Calculated properties

At the DFT-r2SCAN level, ordered CuScSi₀.₅Ge₀.₅Se₄ (No. 5) shows an electron effective mass of 1.15 m_e.
According to DFT-r2SCAN, SrMgZn₃ (No. 131) has a bulk modulus K of 47 GPa.
At the r2SCAN with HSE06 band edges level, the point defect V_O in Sr₃GeO₅ (No. 130) (Wyck. 4c, x/a = 0.25, y/b = 0.25, z/c = 0.21) (remark: further charges may be stable) shows a number of unpaired electrons in the +2 charge state of 0.00, a number of unpaired electrons in the +1 charge state of 1 and a number of unpaired electrons in the 0 charge state of 0.00.
According to DFT-r2SCAN, RbGdMnS₃ (No. 63) has a T_CW of -203 K.
According to vdW-DF3-opt2, rocksalt RbCl (remark: without LO-TO splitting) has a top zone-centre optical mode of 125 cm⁻¹. Experimentally, RbCl (Fm-3m) has a highest zone-centre phonon of 118 cm⁻¹ (film, far-infrared transmission).
According to r2SCAN + spin-orbit coupling, WCrMnAl (No. 216) has an orbital moment per W atom (M ∥ a) of -0.041 Bohr magnetons, an orbital moment per Mn atom (M ∥ a) of 0.041 Bohr magnetons and an orbital moment per Al atom (M ∥ a) of 0.008 Bohr magnetons.
At the HISS level, the (010) ordered LaP₀.₂As₀.₈ surface (No. 71) (9.1 Å thin film) (remark: doubtful: this k-mesh is coarse for a metal) shows an E_vac − E_CBM of 3.7 eV.
According to r2SCAN+rVV10, Pb₂Sb₂S₅ (No. 62) has a valence-band separation E_v1 − E_v2 of 0.00 eV.
According to DFT-r2SCAN, LaNiAs (No. 187) has an elastic stiffness constant C11 of 173 GPa, an elastic stiffness constant C12 of 89.9 GPa, an elastic stiffness constant C13 of 68.1 GPa, an elastic stiffness constant C33 of 138 GPa and an elastic stiffness constant C44 of 47.4 GPa.
According to SevenNet-l3i5 (machine-learned potential), perovskite LuGaO3 (Pnma) has a formation enthalpy of -2.7 eV atom⁻¹.
At the DFT-r2SCAN level, Y₅Si₃ (No. 193) shows a ρλ product along the least favorable axis of 48.2 ×10⁻¹⁶ Ω m².
According to DFT-r2SCAN, Sr3Ag9Al2 (Immm) has a real part of the relative permittivity at 633 nm of -14 and an imaginary permittivity ε″ at 633 nm of 13.
According to r2SCAN + spin-orbit coupling, electrons in CaY2S4 (Pnma) has a Seebeck coefficient S at T = 300 K and doping concentration 1e+18 cm⁻³ of -428 μV K⁻¹, a Seebeck coefficient S at T = 300 K and doping concentration 1e+19 cm⁻³ of -236 μV K⁻¹ and a Seebeck coefficient S at T = 300 K and doping concentration 1e+20 cm⁻³ of -81 μV K⁻¹.
According to DFT-r2SCAN, BaAu2GaSn (P4/nmm) has a calculated density of 9.75 g/cm³.
According to r2SCAN+rVV10, amorphous Sn56Zn38Zr6 oxide (remark: a learned potential made the glass) has an electronic dielectric constant ε_el of 4.31 and a relative permittivity ε_r (static) of 15.7.
According to DFT-r2SCAN, Sr₃MnN₃ (No. 176) has an elastic stiffness constant C11 of 98.3 GPa, an elastic stiffness constant C12 of 30.7 GPa, an elastic stiffness constant C13 of 43.5 GPa, an elastic stiffness constant C33 of 139 GPa and an elastic stiffness constant C44 of 37.6 GPa.